DFT results

- Ca<sub>2</sub>MgSbAs (space group Cmc2<sub>1</sub>, #36): r2SCAN+rVV10 minimum Mg–As interatomic distance 2.62 angstrom, minimum Mg–Sb interatomic distance 2.88 angstrom, minimum Ca–As interatomic distance 2.93 angstrom
- C<sub>24</sub>H<sub>14</sub>O<sub>4</sub> (space group P-1, #2): r2SCAN+rVV10 energy separation ΔE to the next valence band 0.24 eV
- Ca2Pt3AuSn4 (space group P-4m2): r2SCAN meta-GGA theoretical density 9.76 g/cm^3
- RhCuGa4 (space group I41/amd): r2SCAN meta-GGA Rh 4d electron count per atom (filled states) 8.4, occupied Rh 4d band centre relative to E<sub>F</sub> -2.79 eV, Cu 3d electron count per atom (filled states) 9.7, occupied Cu 3d band centre relative to E<sub>F</sub> -3.86 eV, Ga 4s electron count per atom (filled states) 1.1, occupied Ga 4s band centre relative to E<sub>F</sub> -6.58 eV
- glassy SiN (atomic ratio Si:N = 42.9:57.1), Lu<sub>Si</sub>, average over sites: HSE06 hybrid DFT (remark: this method failed its lab check in oxides; a learned potential made the glass; the carrier often lies away from the defect) (0/-1) acceptor level above the valence band 0.55 eV, (0/-1) acceptor level below the conduction band 3.66 eV
- LaScO3/CaHf0.75Ti0.25O3 on CaHf0.75Ti0.25O3(001): a dielectric-dependent hybrid with spin–orbit coupling (remark: this method failed a lab check: barrier for electrons) conduction band offset ΔE<sub>c</sub> (positive if lower in the first layer) -1.426 eV
- Y<sub>3</sub>Ir<sub>2</sub> (space group R-3, #148), 193Ir Mössbauer effect: r2SCAN meta-GGA δ(Ir) relative to metallic Ir 2.33 mm/s
- berthierite (FeSb<sub>2</sub>S<sub>4</sub>): r2SCAN+D3 (remark: D3 may have made this false) longitudinal sound velocity 3.98 km/s, transverse acoustic velocity 2.32 km/s, Debye temperature (Θ<sub>D</sub>) 271 K; vs measured: Debye temperature 247 K (orthorhombic berthierite, ceramic, calorimetric, heat capacity below 6 K)